First-principles data

According to SevenNet-l3i5 (machine-learned potential), Mn2InGa (P4/mmm) has a Voigt–Reuss–Hill shear modulus of 30.65 GPa, an isotropic Young's modulus in the Voigt–Reuss–Hill (VRH) scheme of 79.70 GPa, a C11 of 116.1 GPa, a C12 of 42.74 GPa, a C13 of 48.37 GPa and a C33 of 90.18 GPa.
According to SevenNet-0 (machine-learned potential), SrPb₃O₄ (Pm3̄m, no. 221) has a Voigt–Reuss–Hill shear modulus of 35.55 GPa, an isotropic Young's modulus in the Voigt–Reuss–Hill (VRH) scheme of 92.65 GPa, a Γ-point frequency of the computational cell's topmost phonon branch of 184.8 1/cm, a ν_VRH of 0.303, an aggregate compressional wave velocity V_P of 3.771 km/s and a shear sound speed (polycrystalline) of 2.005 km/s.
According to SevenNet-l3i5 (machine-learned potential), ordered Cs₀.₅Rb₁.₅Te (P4̄m2, no. 115) has a Voigt–Reuss–Hill shear modulus of 4.70 GPa, an isotropic Young's modulus in the Voigt–Reuss–Hill (VRH) scheme of 12.37 GPa, a C11 of 17.26 GPa, a C12 of 8.45 GPa, a C13 of 7.59 GPa and a C33 of 18.21 GPa.
At the SevenNet-0+D3(BJ) (machine-learned potential) level, C₁₀H₂F₂O₂S₂ (C2/c, no. 15) shows a Voigt–Reuss–Hill shear modulus of 3.06 GPa, an isotropic Young's modulus in the Voigt–Reuss–Hill (VRH) scheme of 8.20 GPa and a ν_VRH of 0.342.
According to SevenNet-0 (machine-learned potential), Rb₂BiSbO₄ (C2, no. 5) has a Voigt–Reuss–Hill shear modulus of 12.34 GPa, an isotropic Young's modulus in the Voigt–Reuss–Hill (VRH) scheme of 30.86 GPa, a Γ-point frequency of the computational cell's topmost phonon branch of 570.9 1/cm, an energy relative to the composition-weighted average of RbSbO₂ and RbBiO₂ in their C2/c forms of 2.472 meV/atom, a ν_VRH of 0.250 and an aggregate compressional wave velocity V_P of 2.671 km/s.
According to PET-MAD-S 1.6 (machine-learned potential), Ba2Ca2Cu4BiSb3 (Cm) has a Voigt–Reuss–Hill shear modulus of 34.15 GPa, an isotropic Young's modulus in the Voigt–Reuss–Hill (VRH) scheme of 83.25 GPa, a ν_VRH of 0.219, an aggregate compressional wave velocity V_P of 3.918 km/s, a shear sound speed (polycrystalline) of 2.350 km/s and a Debye characteristic temperature from elastic data of 259.7 K.
At the PET-OMAD-S (machine-learned potential) level, TiPt₃Ag₂ (Cmmm, no. 65) shows a Voigt–Reuss–Hill shear modulus of 70.15 GPa, an isotropic Young's modulus in the Voigt–Reuss–Hill (VRH) scheme of 187.0 GPa, a ν_VRH of 0.333, an aggregate compressional wave velocity V_P of 4.276 km/s, a shear sound speed (polycrystalline) of 2.142 km/s and a Debye characteristic temperature from elastic data of 287.7 K.
At the Stillinger-Weber (force field) level, Cd₂HgSSe₂ (P3m1, no. 156) shows a Voigt–Reuss–Hill shear modulus of 29.26 GPa, an isotropic Young's modulus in the Voigt–Reuss–Hill (VRH) scheme of 74.77 GPa, a C11 of 97.53 GPa, a C12 of 35.88 GPa, a C13 of 33.78 GPa and a C33 of 102.5 GPa.
According to MACE-MPA-0 (machine-learned potential), ordered TaW₀.₅Mo₀.₅N₂ (Pmm2, no. 25) has a Voigt–Reuss–Hill shear modulus of 160.7 GPa, an isotropic Young's modulus in the Voigt–Reuss–Hill (VRH) scheme of 428.7 GPa, a ν_VRH of 0.334, an aggregate compressional wave velocity V_P of 6.797 km/s, a shear sound speed (polycrystalline) of 3.394 km/s and a Debye characteristic temperature from elastic data of 519.7 K.
At the optB88-vdW level, ordered Ga₀.₅In₀.₅S (R3̄m, no. 166) shows a Voigt–Reuss–Hill shear modulus of 19.94 GPa, an isotropic Young's modulus in the Voigt–Reuss–Hill (VRH) scheme of 53.29 GPa, a C11 of 86.45 GPa, a C12 of 42.64 GPa, a C13 of 37.99 GPa and a C33 of 78.37 GPa.
At the EAM (force field) level, FePt8 (I4/mmm) shows a Voigt–Reuss–Hill shear modulus of 72.92 GPa, an isotropic Young's modulus in the Voigt–Reuss–Hill (VRH) scheme of 201.6 GPa, a C11 of 391.5 GPa, a C12 of 208.6 GPa, a C13 of 251.6 GPa and a C33 of 359.1 GPa.
At the SevenNet-l3i5 (machine-learned potential) level, LaPO4 (I41/a) shows a Voigt–Reuss–Hill shear modulus of 39.17 GPa, an isotropic Young's modulus in the Voigt–Reuss–Hill (VRH) scheme of 106.9 GPa, a C11 of 204.3 GPa, a C12 of 106.7 GPa, a C13 of 98.23 GPa and a C33 of 174.9 GPa. Experiment gives LaPO4 (P21/c) a shear modulus of 58 GPa (polycrystal) and a Young's modulus of 133 GPa (polycrystal).
At the PET-MAD-S 1.6 (machine-learned potential) level, AgBi2F8 (C2/m) shows a Voigt–Reuss–Hill shear modulus of 24.40 GPa, an isotropic Young's modulus in the Voigt–Reuss–Hill (VRH) scheme of 63.20 GPa, a ν_VRH of 0.295, an aggregate compressional wave velocity V_P of 3.333 km/s, a shear sound speed (polycrystalline) of 1.796 km/s and a Debye characteristic temperature from elastic data of 250.5 K.
According to PET-MAD-S 1.6 (machine-learned potential), CdSn₃Se₄ (P4/mmm, no. 123) has a Voigt–Reuss–Hill shear modulus of 24.50 GPa, an isotropic Young's modulus in the Voigt–Reuss–Hill (VRH) scheme of 63.64 GPa, a C11 of 84.38 GPa, a C12 of 48.41 GPa, a C13 of 23.35 GPa and a C33 of 115.7 GPa.
According to PET-MAD-S 1.6 (machine-learned potential), VMoGe₄ (Cmme, no. 67) (m/n superlattice, m = 2, n = 2) has a Voigt–Reuss–Hill shear modulus of 132.5 GPa, an isotropic Young's modulus in the Voigt–Reuss–Hill (VRH) scheme of 306.4 GPa, a ν_VRH of 0.156, an aggregate compressional wave velocity V_P of 6.277 km/s, a shear sound speed (polycrystalline) of 4.007 km/s and a Debye characteristic temperature from elastic data of 535.6 K.
At the LDA level, ordered K₀.₅Na₀.₅ZnP (P4mm, no. 99) shows a Voigt–Reuss–Hill shear modulus of 23.70 GPa, an isotropic Young's modulus in the Voigt–Reuss–Hill (VRH) scheme of 59.24 GPa, a C11 of 110.9 GPa, a C12 of 18.66 GPa and a C13 of 22.34 GPa.
At the SevenNet-l3i5 (machine-learned potential) level, ZnSiO3 (R32) shows a Voigt–Reuss–Hill shear modulus of 70.79 GPa, an isotropic Young's modulus in the Voigt–Reuss–Hill (VRH) scheme of 190.2 GPa, a C11 of 302.7 GPa, a C12 of 197.4 GPa, a C13 of 103.4 GPa and a C33 of 405.0 GPa.
According to PET-MAD-S 1.6 (machine-learned potential), ordered In₀.₈Ga₀.₂P₀.₆As₀.₄ (Cm, no. 8) has a Voigt–Reuss–Hill shear modulus of 31.04 GPa, an isotropic Young's modulus in the Voigt–Reuss–Hill (VRH) scheme of 79.85 GPa, a ν_VRH of 0.286, a theoretical Vickers hardness (H_v, empirical model) of 4.687 GPa, an aggregate compressional wave velocity V_P of 4.553 km/s and a shear sound speed (polycrystalline) of 2.492 km/s.
According to PET-OMAD-S (machine-learned potential), KAu2 (Imma) has a Voigt–Reuss–Hill shear modulus of 14.90 GPa, an isotropic Young's modulus in the Voigt–Reuss–Hill (VRH) scheme of 40.78 GPa, a ν_VRH of 0.368, an aggregate compressional wave velocity V_P of 2.695 km/s, a shear sound speed (polycrystalline) of 1.232 km/s and a Debye characteristic temperature from elastic data of 142.5 K.
According to MACE-MPA-0 (machine-learned potential), RuPt₄ (I4/m, no. 87) has a Voigt–Reuss–Hill shear modulus of 97.48 GPa, an isotropic Young's modulus in the Voigt–Reuss–Hill (VRH) scheme of 261.6 GPa, a C11 of 383.1 GPa, a C12 of 206.6 GPa, a C13 of 232.2 GPa and a C33 of 375.4 GPa.
At the PET-OMat-S (machine-learned potential) level, Ni3Au2Ga2 (C2/m) (on the lattice of Pd3Au2Ga2) shows a Voigt–Reuss–Hill shear modulus of 12.17 GPa, an isotropic Young's modulus in the Voigt–Reuss–Hill (VRH) scheme of 33.77 GPa, a ν_VRH of 0.387, an aggregate compressional wave velocity V_P of 2.561 km/s, a shear sound speed (polycrystalline) of 1.098 km/s and a Debye characteristic temperature from elastic data of 144.6 K.
According to PET-OMat-S (machine-learned potential), CrGe₂ (P6₂22, no. 180) has a Voigt–Reuss–Hill shear modulus of 78.11 GPa, an isotropic Young's modulus in the Voigt–Reuss–Hill (VRH) scheme of 203.3 GPa, a C11 of 266.9 GPa, a C12 of 109.7 GPa, a C13 of 129.1 GPa and a C33 of 265.6 GPa.
According to PET-OMAD-S (machine-learned potential), CoAl3 (Cmcm) has a Voigt–Reuss–Hill shear modulus of 56.14 GPa, an isotropic Young's modulus in the Voigt–Reuss–Hill (VRH) scheme of 147.0 GPa, a ν_VRH of 0.309, an aggregate compressional wave velocity V_P of 6.851 km/s, a shear sound speed (polycrystalline) of 3.600 km/s and a Debye characteristic temperature from elastic data of 504.6 K.
At the PET-OMat-S (machine-learned potential) level, MgHfZrZn (P4mm) shows a Voigt–Reuss–Hill shear modulus of 39.76 GPa, an isotropic Young's modulus in the Voigt–Reuss–Hill (VRH) scheme of 100.4 GPa, a C11 of 120.2 GPa, a C12 of 26.64 GPa, a C13 of 59.77 GPa and a C33 of 106.6 GPa.